First-principles data

compound; symmetry; case; lab value; method; remark; result
intermetallic Y4Ni3Sn; Pmm2; -; -; r2SCAN meta-GGA; -; E_form -0.44 eV per atom
Ca5Co2Sc2O12; C2; -; -; r²SCAN+U; -; electron effective mass m* 8.30 m₀
BaP4Te2; Pnma; -; -; r²SCAN + SOC; -; "valence-band spin-splitting energy 0.00 meV; k-linear spin-splitting coefficient of the valence band 0.00 eV Å; energy separation of the spin-split conduction bands 0.00 meV; spin-splitting strength α in the conduction band 0.00 eV Å"
wolframite-type magnesium tungstate; -; free carriers (electrons); -; HSE06 + SOC; -; "thermopower at 300 K for a doping level of 1e+18 cm⁻³ -617 μV/K; thermopower at 300 K for a doping level of 1e+19 cm⁻³ -420 μV/K; thermopower at 300 K for a doping level of 1e+20 cm⁻³ -231 μV/K; thermopower at 300 K for a doping level of 1e+21 cm⁻³ -95 μV/K"
barium bismuth magnesium fluoride BaBiMgF7; P21/c; -; -; r2SCAN meta-GGA; -; "principal component of the electric field gradient at the barium site -7.68 ×10²¹ V/m²; asymmetry parameter of the electric field gradient at Ba 0.66; magnitude of C_Q(Ba) 43.8 MHz; position of the highest-frequency peak in the barium NQR spectrum 23.4 MHz; principal component of the electric field gradient at the bismuth site 10.8 ×10²¹ V/m²; asymmetry parameter of the electric field gradient at Bi 0.54"
LiSr4B3N6; Im-3m; -; volume 14.80 Å³/atom (diffraction); r2SCAN meta-GGA; -; atomic volume 14.7 Å3/atom
intermetallic Co2Ni(110) slab; I4/mmm; film thickness 5.2 Å; -; r2SCAN meta-GGA; doubtful: it includes the strain energy of another functional's geometry; surface energy per unit area 2.45 J/m²
Ba4OF6; P42/nmc; -; -; r2SCAN meta-GGA; -; "ν of the strongest IR band 176 cm^-1; absolute infrared intensity of the most intense band 673 km/mol; infrared intensity sum 3140 km/mol; maximum polar LO phonon wavenumber 401 cm^-1"
Ca5In2Sn; I4/mcm; 119Sn Mössbauer spectrum; -; r2SCAN meta-GGA; -; "δ(Sn) relative to CaSnO3 or SnO2 1.92 mm/s; quadrupole splitting (QS) at the Sn site 0.14 mm/s; principal component of the electric field gradient at the tin site -1.66 ×10²¹ V/m²; asymmetry parameter of the electric field gradient at Sn 0.00"
Rb2UO2I4; C2/m; -; -; r²SCAN+rVV10; -; E_form -1.95 eV per atom
AgNaCdSiS4; I-4; keeping the AgCuCdSiS4 lattice; -; HSE06 hybrid DFT; -; softest optical mode frequency at q = 0 (negative if unstable) 17.40 cm^-1
Ti2MoCo; P4/mmm; -; -; r2SCAN meta-GGA; -; "colour parameter L* 81; a* coordinate in CIELAB color space -2; CIELAB b* (+ yellow, − blue) 0.00; C* (CIELAB color) 2"
barium chromium tantalum oxide Ba2CrTaO6; Fm-3m; -; -; r²SCAN+U; -; "n-type DOS effective mass 1.8 m₀; conduction-band effective DOS at 300 K 6e+19 per cm³; E(next same-spin CB) − E(lowest CB) 0.06 eV; hole mass 3.1 m₀; m_h* (DOS) 4.2 m₀; N_V (300 K) 2.1e+20 per cm³"
TlNpO2(CO3); P63/mmc; -; -; r²SCAN+U; -; "C–O nearest-neighbor distance 1.28 Å; Np–O nearest-neighbor distance 1.82 Å; Tl–O nearest-neighbor distance 3.08 Å"
barium neptunium vanadium sulfide Ba2NpVS6; C2/m; -; -; r2SCAN meta-GGA; -; net magnetic moment μ 0.40 Bohr magnetons per atom
Pnma TlAgTe(101) on P21 HfZrO4(102) [ferroelectric hafnia (210)]; -; -; -; r²SCAN+rVV10; -; "W_sep 0.90 J/m²; minimum atom–atom distance between film and substrate 2.46 Å; interface dipole potential -0.08 eV"
calcium bismuth oxide CaBiO3; R3; free holes; -; HSE06 + SOC; -; "thermopower at 900 K for a doping level of 1e+18 cm⁻³ 777 μV/K; thermopower at 900 K for a doping level of 1e+19 cm⁻³ 578 μV/K; thermopower at 900 K for a doping level of 1e+20 cm⁻³ 380 μV/K; thermopower at 900 K for a doping level of 1e+21 cm⁻³ 181 μV/K"
Ba2TiSi2O8; P4bm; -; -; r2SCAN meta-GGA; -; "ion-clamped dielectric constant 3.16; minimum optical phonon frequency at q = 0 44 cm^-1; frequency of the highest optical mode at the Γ point (LO–TO splitting included) 1093 cm^-1"
GaSn2Sb; I-42d; -; -; optB88-vdW; -; near-Fermi-level density of states (DOS, window half-width ≈ 0.2 eV) 0.042 states/eV per atom
roterbärite (BiCuPdSe3); -; H_i; -; HSE06 hybrid DFT; -; "donor level (+1/0) above E_v 1.00 eV; donor level (+1/0) below E_c 0.00 eV"
MoSe2(0001) covered by Li2O(111); -; -; -; r²SCAN+rVV10; -; "W_sep 0.38 J/m²; minimum atom–atom distance between film and substrate 3.12 Å; interface dipole potential -0.65 eV"
intermetallic RuRh3; -; (100)-oriented film, thickness ~8 Å, Co replacing the outermost Ru atoms; -; r2SCAN meta-GGA; doubtful; work function Φ 4.91 eV
HgCd2SSe2; Imm2; -; -; PET-OMat-S (machine-learned potential); -; K_0 46 GPa
dicesium disulfide; Immm; -; -; r²SCAN+rVV10 and r²SCAN; -; ⟨ħω_LO⟩ 20 meV
silver metaborate; Cc; free carriers (electrons); -; r²SCAN + SOC; -; "thermopower at 600 K for a doping level of 1e+18 cm⁻³ -568 μV/K; thermopower at 600 K for a doping level of 1e+19 cm⁻³ -371 μV/K; thermopower at 600 K for a doping level of 1e+20 cm⁻³ -183 μV/K; thermopower at 600 K for a doping level of 1e+21 cm⁻³ -53 μV/K"
magnesium hafnium antimonide MgHfSb; P4/nmm; -; -; r2SCAN meta-GGA; -; "average Mg Bader charge 1.55 e; average Hf Bader charge 0.44 e; average Sb Bader charge -1.98 e"
In4Ni4BiSb3; P-43m; -; -; PBEsol+DMFT; -; "largest persistent d-electron local moment in the paramagnet 0.047 μ_B; largest unscreened (instantaneous) d-shell local moment 0.938 μ_B; mass enhancement m*/m 1.172"
quartz (silica); P3221; H_i; -; HSE06 hybrid DFT; shallow levels aren't counted; "highest stable charge state q_max 1 e; min. stable charge state -1 e"
Ba4Cl3FAt4; I-42m; -; -; r²SCAN+rVV10+SOC; -; atomic volume 35.2 Å3/atom
RuAl2(111) covered by OsSi(100); -; -; -; r²SCAN+rVV10; -; "W_sep 3.43 J/m²; minimum atom–atom distance between film and substrate 2.39 Å; interface dipole potential 0.48 eV"
cesium barium strontium antimonide Cs2BaSrSb2; Pmma; superlattice period 2 + 2; -; mBJ; -; calculated VBM–CBM gap 1.85 eV
LaAs3O9; Cmcm; -; -; r2SCAN meta-GGA; -; "As–O nearest-neighbor distance 1.77 Å; La–O nearest-neighbor distance 2.37 Å"